DFT results

## Na3Cl in P4/mmm
r2SCAN+rVV10 results
reflectance trough wavelength: 660 nm
reflectance at the dip minimum: 70 %

## Pm3OSF5 in Pm
r2SCAN results
remark: 4f levels left out
E_above_hull: 0.0 meV per atom
mass density: 6.29 g/cm³

## monoclinic HfO2 in P21/c, Ca on Hf's site next to F on O's site
PBE0 results
remark: at or just beyond a band edge in HSE06
ε(-2/-1) − E_v: 6.21 eV
E_c − ε(-2/-1): 0.24 eV

## V2CoRh3 in Cmmm
r2SCAN results
elastic modulus c44: 130 GPa
elastic modulus c55: 151 GPa
elastic modulus c66: 192 GPa

## Mn2PtAl in P4/mmm
r2SCAN results
net magnetic moment μ: 0.00 μ_B/atom

## Ba2MgGa2As4 in C2/m
r2SCAN+rVV10 shifted to the HSE06 gap results
long-wavelength limit of the optical refractive index n_∞: 3.34
optical dielectric constant: 11.2
refractive index at 589 nm: 3.90
birefringence Δn at long wavelengths: 0.162
Δn at 589 nm: 0.440
energy at which direct absorption first reaches 1 per micrometre: 1.03 eV

## Al3CoNi in P3m1, with the lattice vectors of Al3NiPt
rSCAN results
D(E) averaged from about 0.2 eV below to about 0.2 eV above E_F: 0.610 states/eV per atom

## MgGaAlTe4 in I-4
r2SCAN+rVV10 results
formation energy: -0.63 eV per atom

## CsKCdI4 in P21/m
r2SCAN+rVV10 results
computed minimum direct band gap: 3.31 eV
computed energy gap including spin-orbit interaction: 3.10 eV

## Hg3SbBr2Cl in Pm
r2SCAN+rVV10, without spin-orbit coupling, averaged at 300 K results
⟨m_h*⟩: 0.19 m₀

## Ba2CoWO6 in Fm-3m
r2SCAN+U results
net magnetic moment μ: 0.00 μ_B/atom
observed: saturation moment per atom 0.21 μB (in a saturating field, 1.6 K, pulsed-field magnetization)

## BaSrSb in P4/nmm
r2SCAN+rVV10 results
worst-axis resistivity scaling figure of merit ρ_0 × λ: 600 ×10⁻¹⁶ Ω m²

## CePdAl in P-62m
r2SCAN results
partial DOS of Ce 5d states at E_F per eV and Ce atom: 0.78
partial DOS of Ce 4f states at E_F per eV and Ce atom: 2.19
partial DOS of Pd 4d states at E_F per eV and Pd atom: 0.16
partial DOS of Al 3p states at E_F per eV and Al atom: 0.57

## Hf3TaRh2 in P4/mmm
r2SCAN results
volume: 18.0 Å3/atom

## Co2HfSi in Fm-3m
r2SCAN results
mass density: 10.39 g/cm³
energy above the lowest-energy combination of other phases: 70 meV per atom
cohesive energy E_c: 5.69 eV per atom
D(E_F): 0.17 per eV per atom

## hafnon (HfSiO4), pair made of nitrogen incorporated on the oxygen sublattice and titanium incorporated on the hafnium sublattice (N_O–Ti_Hf)
r2SCAN results
binding energy E_b (energy released on pairing) for N_O⁻¹ + Ti_Hf⁻² → (N_O–Ti_Hf)⁻³: -1.01 eV

## Hf3TaS6TeSe in Cm
LDA results
D(E) averaged from about 0.4 eV below to about 0.4 eV above E_F: 0.349 states/eV per atom

## Al6N3P2As in Pmm2
PBEsol results
volume: 12.4 Å3/atom

## InScZnO4 in R3m, -1% biaxial strain in the (0001) plane
r2SCAN results
conduction-band effective mass: 0.29 m₀

## NaTl2ScCl6 in P21/c
r2SCAN+rVV10 results
average net Bader charge per Na atom: 0.88 e
average net Bader charge per Tl atom: 0.78 e
average net Bader charge per Sc atom: 2.02 e
average net Bader charge per Cl atom: -0.74 e

## Zr4Rh in Cc
r2SCAN results
formation energy: -0.26 eV per atom

## high-temperature monoclinic BiPO4
r2SCAN results
max. polar LO freq.: 1164 cm⁻¹

## ML MoSSe (Se side down)/NbSe2 interface
r2SCAN+rVV10 with HSE06 band edges results
remark: this method failed a lab check: a barrier's change between two contacts, against spectra
electron Schottky barrier: 1.734 eV
hole Schottky barrier: 0.213 eV

## film of cubic GaP(100) on orthorhombic Bi2TeO6(010)
r2SCAN+rVV10 with HSE06 band edges results
valence-band edge of the film above that of the substrate: 2.29 eV
conduction-band edge of the film above that of the substrate: 1.53 eV

## CaRuO4F in C2/m
r2SCAN shifted to the HSE06 gap results
computed absorption onset relative to the band gap: 0.03 eV
energy at which direct absorption first reaches 10 per micrometre: 2.53 eV
589 nm absorption coefficient due to k-conserving transitions: 0.49 per μm
ideal solar cell efficiency for a 0.5 μm thick absorber with direct absorption only: 12.6 %

## Cs2LiNpBr6 in Fm-3m
r2SCAN+U results
minimum Li–Br interatomic distance: 2.75 Å
minimum Np–Br interatomic distance: 2.88 Å
minimum Cs–Br interatomic distance: 3.98 Å

## InF3 in R-3c, -3% biaxial strain parallel to (0001), zero out-of-plane strain
PBEsol+D3(BJ) results
computed bandgap energy: 4.18 eV
observed: unstrained InF3 (R-3c): band gap 8.2 eV

## 2H-WS2, interstitial silicon atom (Si_i)
r2SCAN+rVV10 with HSE06 band edges results
ZPL position for hole capture by a center of charge +1: 0.82 eV
lattice relaxation energy for hole capture by the +1 charge state: 0.03 eV
vertical emission energy for radiative hole capture by the +1 state: 0.79 eV
photoluminescence linewidth at 300 K for recombination of a valence-band hole with the defect in charge state +1: 0.09 eV

## monoclinic CaSi2O5, (100) surface, O termination above O and CaSi2O, from the bulk band edges
HSE06 results
E_vac − E_CBM: 0.85 eV

## ordered Ga0.75Al0.25N in Pm, silicon incorporated on the gallium sublattice (Si_Ga), site multiplicity 1, Wyckoff letter b, coordinates 0.0, 0.5, 0.5
HSE06 results
donor ionization energy (0/+1): 0.04 eV

## monazite-type SrSeO4, at the r2SCAN geometry
evGW0 results
computed bandgap energy: 7.82 eV

## SrCaCoF7 in Pnma
r2SCAN+U results
elastic modulus c11: 110 GPa
elastic modulus c12: 25.2 GPa
elastic modulus c13: 47.5 GPa
elastic modulus c22: 143 GPa
elastic modulus c23: 42.5 GPa
elastic modulus c33: 135 GPa